First-principles data

F6GaV in R-3, rhombohedral was studied in r²SCAN, where its wavenumber of the lowest-lying optical phonon at the Brillouin zone centre (negative if imaginary) equals 137.0 cm-1.
Within r2SCAN+rVV10 with HSE06 band edges, Sn on In's site in InGaS3 in Cmc21 is found to have a transition level ε(+/0) measured from the VBM of 1.94 eV, a transition level ε(+/0) measured down from the CBM of 0.83 eV, a transition level ε(0/-) measured from the VBM of 2.16 eV and a transition level ε(0/-) measured down from the CBM of 0.61 eV.
Within r²SCAN, Rh6Ti5Zn in Immm, orthorhombic is found to have a real part ε_1 of the complex permittivity for 633 nm light of 6.8 and an imaginary dielectric function ε_2(633 nm) of 18.
Within r2SCAN+U, olivine-type CaCoGeO4 is found to have an electron m* (∥ c) of 0.39 m0, an electron m* (∥ b) of 0.44 m0 and a conduction-band effective mass along a of 0.45 m0.
Within HISS, HfIn2Tl in I-4m2, tetragonal is found to have a wavenumber of the lowest-lying optical phonon at the Brillouin zone centre (negative if imaginary) of 52.28 cm-1.
Within r2SCAN+rVV10, AuLa4S2Se in P2/m, monoclinic is found to have a La 5d electron count per atom (filled states) of 2.2, an occupied La 5d band center relative to the Fermi level of -2.78 eV, a La 4f electron count per atom (filled states) of 0.2, an occupied La 4f band center relative to the Fermi level of -2.72 eV, an Au 5d electron count per atom (filled states) of 9.5 and an occupied Au 5d band center relative to the Fermi level of -5.18 eV.
Within HSE, Ni2Pt in Fmm2, orthorhombic is found to have a calculated energy gap of 0.00 eV.
Within HSE, disodium dimolybdate (Na2Mo2O7) in Cmce, orthorhombic is found to have a calculated energy gap of 4.58 eV.
CrF6Fe in R-3, rhombohedral was studied in GGA-PBEsol (remark: not the ground state), where its magnetic moment equals 0.98 μ_B/atom.
Within r²SCAN, Zr3O in P6322 (at 600 K) (remark: metallic, and in good metals electrons carry most of the heat; by r2SCAN, their part is 6.6 W/(m K) at 300 K; the lattice part leaves out scattering by electrons, so may be too high) is found to have a κ_L ∥ a (within one 100 nm grain) of 3.8 W/m-K, a lattice contribution to the thermal conductivity along b within one grain of size 100 nm of 3.8 W/m-K and a κ_L along c in a single 100 nm grain of 6.0 W/m-K.
Cs2RbAs2Cl9 in P-3m1 was studied in r2SCAN+rVV10 shifted to the HSE06 gap, where its n(E ⊥ c) at 589 nm equals 2.16 and its index of refraction for c-polarized light (589 nm) equals 2.15.
Within r2SCAN+U, Cu2O10PtRa3Y2 in C2/m, monoclinic is found to have a NN Cu–O separation of 1.97 Å, a NN Pt–O separation of 2.01 Å, a NN Y–O separation of 2.28 Å and a NN Ra–O separation of 2.58 Å.
Within SCAN, Fe6CoNi in P-6m2 (remark: doubtful: it includes the strain energy of another functional's geometry) is found to have an E_form of 0.09 eV atom⁻¹.
Within r2SCAN+D3(BJ)-ATM, the (100) surface of Ti8In in I4/mmm (13.3 Å film) is found to have a work function of 3.23 eV.
C22H8I2O2 in P21/c was studied in r2SCAN+rVV10, where its principal component of the electric field gradient at the oxygen site equals -17.2 ×10²¹ V/m², its O-site field-gradient asymmetry parameter equals 0.12, its magnitude of e²qQ/h at the O site equals 10.7 MHz, its highest pure quadrupole resonance frequency of oxygen equals 3.19 MHz, its principal component of the electric field gradient at the iodine site equals 112 ×10²¹ V/m² and its I-site field-gradient asymmetry parameter equals 0.13.
Hg2PbTe3 in Cmc21, orthorhombic was studied in HSE, where its calculated energy gap equals 1.59 eV.
Within r²SCAN, Ni4ScZn8 in I4/mmm, tetragonal is found to have a principal component of the electric field gradient at the scandium site of 2.22 ×10²¹ V/m², a Sc-site field-gradient asymmetry parameter of 0.00, a magnitude of e²qQ/h at the Sc site of 11.8 MHz, a highest pure quadrupole resonance frequency of scandium of 2.53 MHz, a principal component of the electric field gradient at the nickel site of -2.60 ×10²¹ V/m² and a Ni-site field-gradient asymmetry parameter of 0.16.
SrIrIn6 in P4/mmm was studied in r²SCAN, where its reflectance at a wavelength of 450 nm equals 61 %, its reflectance at a wavelength of 550 nm equals 56 %, its reflectance at a wavelength of 633 nm equals 54 % and its reflectance at a wavelength of 650 nm equals 53 %.
Within r2SCAN with HSE06 band edges, P_Al in AlInP2 in I-42d, tetragonal (in the growth limit that most favours this defect) is found to have a formation energy with the Fermi level at midgap of 1.70 eV.
Within r²SCAN, NbO12P3Zr in R3c, rhombohedral is found to have a second-order elastic constant C11 of 212 GPa, a second-order elastic constant C12 of 109 GPa, a second-order elastic constant C13 of 87.7 GPa, a second-order elastic constant C33 of 76.1 GPa, a second-order elastic constant C44 of 52.1 GPa and a second-order elastic constant C14 of -13.7 GPa.
C-doped Er3Si5(11-21)/Si(001) interface (C on Si site) (1.69 x 10^14 cm^-2) was studied in HSE (remark: another sort of site lies lower; a nearly equal site gives another shift; an idealized interface; the same calculation in r2SCAN failed its lab check), where its n-type SBH equals 0.64 eV and its Φ_Bp equals 0.51 eV.
Within r²SCAN, Al5CuNi4 in P4/mmm, tetragonal is found to have a cell volume per atom of 11.9 Å³ per atom.
Within r²SCAN, Ru5Si2TaY2 in P4/mbm, tetragonal is found to have a principal component of the electric field gradient at the silicon site of 0.36 ×10²¹ V/m² and a Si-site field-gradient asymmetry parameter of 0.52.
Within r2SCAN with HSE06 band edges, Ba on Sc's site in Ba2ScSbO6 in Fm-3m (remark: further charges may be stable) is found to have a 300 K emission peak width (FWHM) for capture of a CBM electron by the 0 charge state of 0.77 eV.
Within r2SCAN+rVV10, IScTe in Pmmn, orthorhombic is found to have a conduction-band effective mass along a of 0.73 m0, an electron m* (∥ b) of 0.84 m0 and an electron m* (∥ c) of 1.8 m0.
Within r²SCAN, pyrite-type palladium diarsenide is found to have a cell volume per atom of 18.3 Å³ per atom. Experimentally, it has a volume of 17.81 Å³/atom (diffraction).
Within TM, a (11-20)-oriented surface of CuSiY in P-6m2, hexagonal (film thickness 8.1 Å) is found to have a work function of 3.85 eV.
CrRu3 in Imm2 was studied in r²SCAN, where its shear elastic modulus equals 156 GPa, its elastic modulus (E) equals 390 GPa, its transverse contraction ratio equals 0.25, its theoretical density equals 11 g/cm³, its incompressibility K equals 264 GPa and its universal anisotropic index equals 0.06.
Within r2SCAN+rVV10 with dielectric-dependent hybrid r2SCAN band edges, cubic InSb(100) deposited on cubic CdTe(100), fit 2 is found to have a VBO (film relative to the substrate) of 0.63 eV. Experimentally, the interface of InSb with CdTe has a valence band offset of 0.87 eV (InSb's edge is the higher).
Ge2La2Sn in P4/mbm, tetragonal was studied in r²SCAN, where its shortest Ge–Ge bond length equals 2.53 Å, its NN Sn–Ge separation equals 3.09 Å and its NN La–Ge separation equals 3.15 Å.
NSc4Si2 in I4/mmm, tetragonal was studied in r²SCAN, where its CIE L* equals 74, its CIELAB a* equals 0.00, its b* (CIELAB color) equals 8 and its C*_ab equals 8.
Within r2SCAN+rVV10, monoclinic LuNbO4(010) on a monoclinic BiVO4(010) substrate is found to have a work of separation per unit area of 1.90 J m-2, a shortest interatomic distance across the interface of 2.32 Å and an interfacial dipole of -0.212 eV.